First-principles data

Ti2Pt8Si (space group Immm, no. 71) by r²SCAN → D(E_F) 0.23 per eV per atom
MgBe2N2 (space group P-3m1, no. 164) by HSE → magnetic moment per atom 0.00 μB per atom
ordered Ta0.5Nb0.5N (space group Pmma, no. 51) by GGA-PBEsol (remark: without LO-TO splitting) → highest Γ-point phonon frequency 668 1/cm
baddeleyite (ZrO2), C-F pair (C_O–F_i) by PBE0 (remark: C_O–F_i(+3) can rearrange into a lower defect; C_O–F_i can rearrange into a lower defect; the host may rearrange around C_O(+4); F_i can rearrange into a lower defect) → pair binding energy ((C_O-F_i)^3+ formed from C_O^4+ + F_i^-, positive means attraction) 2.41 eV
Ra2PuTiO6 (space group Fm-3m, no. 225) by r²SCAN → minimum Ti–O interatomic distance 2.00 Å, minimum Pu–O interatomic distance 2.23 Å, minimum Ra–O interatomic distance 2.99 Å
KGdAuSe3 (space group Cmcm) by r²SCAN+rVV10 → potassium 3p occupation number per atom 6.0, mean energy of the filled potassium 3p states measured from the Fermi level -13.36 eV, gadolinium 5d occupation number per atom 2.0, gadolinium 4f occupation number per atom 7.1, mean energy of the filled gadolinium 4f states measured from the Fermi level -4.46 eV, gold 5d occupation number per atom 9.5
Ba2Ca2BiSbS (space group I4mm, no. 107) by r²SCAN+rVV10 shifted to the HSE06 gap → calculated energy difference ΔE (absorption onset minus band gap) 0.02 eV, direct absorption onset at α = 10 μm⁻¹ 1.97 eV, α_direct at λ = 589 nm 13 per μm, photovoltaic efficiency limit of a 0.5 μm film from direct optical transitions 30.3 %
Ba2SrIn2 (space group C2/m, no. 12) by r²SCAN → bulk modulus B_0 21 GPa
HP2-SiS2 by PET-OMat-S (machine-learned potential) → volume per atom 24.1 Å³/atom [measured: SiS2 (I-42d): volume = 21.34 Å³/atom (diffraction)]
Sm3NiSi2 (space group Pnma, no. 62) by r²SCAN → elastic modulus c11 136 GPa, elastic modulus c12 51.3 GPa, elastic modulus c13 49.4 GPa, elastic modulus c22 137 GPa, elastic modulus c23 58.5 GPa, elastic modulus c33 96.7 GPa
AgInTeSe (space group Cc, no. 9) by r²SCAN+rVV10 → calculated band gap 0.44 eV
Ba2Sr6Ca3 (space group Immm) by r²SCAN → (ρλ)_max (worst transport axis) 73.6 ×10⁻¹⁶ Ω m², degree of spin polarization of the current 18 %
GeS/PbI2 vdW heterojunction by r²SCAN+rVV10 with HSE06 band edges (remark: this method failed a lab check: barrier for holes) → valence band offset ΔE_v (positive if lower in GeS) -1.32 eV
ZrSe3 monolayer/In(001) interface by r²SCAN+rVV10 (remark: the sheet didn't stay whole) → work of separation without relaxation 0.924 J/m2, equilibrium interlayer distance d_eq 2.898 Å, contact work function 4.079 eV, vacuum-level shift ΔE_vac upon sheet adsorption 1.007 eV
Mn(SO2)2(AsF6)2 (space group Fdd2, no. 43) by r²SCAN + SOC → magneto-crystalline anisotropy energy E_MCA 0.0086 meV per magnetic atom
Ir2Te5 (space group P-1) by r²SCAN+rVV10 → calculated band gap 0.00 eV